Computed values

orthorhombic YIr<sub>2</sub>Al<sub>10</sub> [Cmcm] / r2SCAN meta-GGA / formation energy: -0.6 eV per atom
tetragonal AuI [P4<sub>2</sub>/ncm] / PBE0 / formation energy: -0.2 eV per atom [experiment: formation enthalpy = 0 eV/atom (powder, 298.15 K, evaluated thermochemical table)]
orthorhombic KCuAm<sub>2</sub>S<sub>4</sub> [Cmcm] / r2SCAN meta-GGA / formation energy: -1.7 eV per atom
orthorhombic HfTi<sub>2</sub>Fe<sub>3</sub>Rh<sub>3</sub>Ga<sub>3</sub> [Imm2] / BEEF-vdW (remark: doubtful: it includes the strain energy of another functional's geometry) / formation energy: -0.6 eV per atom
rhombohedral TlSbF<sub>6</sub> [R-3m] / r2SCAN+rVV10 / formation energy: -2.5 eV per atom
K5Ti6Te12 [P1] / r2SCAN+rVV10 / formation energy: -0.9 eV per atom
orthorhombic CuAlSi<sub>2</sub>P<sub>4</sub> [Pmn2<sub>1</sub>] / r2SCAN meta-GGA / formation energy: -0.4 eV per atom
rhombohedral Rb<sub>3</sub>K<sub>2</sub>AuSb<sub>2</sub> [R-3m] / r2SCAN+rVV10 / formation energy: -0.6 eV per atom
cubic Pb<sub>2</sub>Rh<sub>2</sub>O<sub>7</sub> [Fd-3m] / r2SCAN meta-GGA / formation energy: -1.1 eV per atom
orthorhombic Sc<sub>3</sub>HfIn<sub>4</sub> [Pmma] / r2SCAN meta-GGA / formation energy: -0.4 eV per atom
orthorhombic Li<sub>4</sub>Al<sub>2</sub>Ti<sub>5</sub>Nb<sub>4</sub>O<sub>25</sub> [Cmc2<sub>1</sub>] / r2SCAN meta-GGA / formation energy: -3.0 eV per atom
triclinic C<sub>13</sub>H<sub>9</sub>CdN<sub>5</sub>S<sub>5</sub> [P-1] / r2SCAN+rVV10 / formation energy: 0.0 eV per atom
hexagonal BaIrO<sub>3</sub> [P6<sub>3</sub>mc] / optB88-vdW (remark: doubtful: it includes the strain energy of another functional's geometry) / formation energy: -2.0 eV per atom
Sc3Co2NiSn3 [P-62m] / r2SCAN meta-GGA / formation energy: -0.5 eV per atom
Si3Bi4 [P-43m] / PET-OMat-S (machine-learned potential) / formation energy: 0.3 eV per atom
Ac3MnGa2O9 [C2/m] / r2SCAN+U / formation energy: -3.0 eV per atom
rhombohedral CaTiV(PO<sub>4</sub>)<sub>3</sub> [R3c] / r2SCAN+U / formation energy: -2.9 eV per atom
HfNb2Mo5 [I4/mmm] / HSE06 hybrid DFT / formation energy: 0.0 eV per atom
Mg2HfCrC2N2 [P63/mmc] / r2SCAN meta-GGA / formation energy: -0.8 eV per atom
tetragonal K<sub>4</sub>ReO<sub>5</sub> [I4] / r2SCAN meta-GGA / formation energy: -1.8 eV per atom
hexagonal CsLaS<sub>2</sub> [P6<sub>3</sub>/mmc] / DFT (PBEsol) / formation energy: -1.9 eV per atom
tetragonal ZnHfN<sub>2</sub> [I4<sub>1</sub>/amd] / MS0 / formation energy: -1.0 eV per atom
tetragonal RbKMg<sub>2</sub>Sb<sub>2</sub> [P4mm] / r2SCAN meta-GGA / formation energy: -0.7 eV per atom
IrGe [Pnma] / BLYP (remark: doubtful: it includes the strain energy of another functional's geometry) / formation energy: -0.1 eV per atom [experiment: formation enthalpy = -66.2 kJ/mol, or -0.343 eV per atom (by direct synthesis calorimetry)]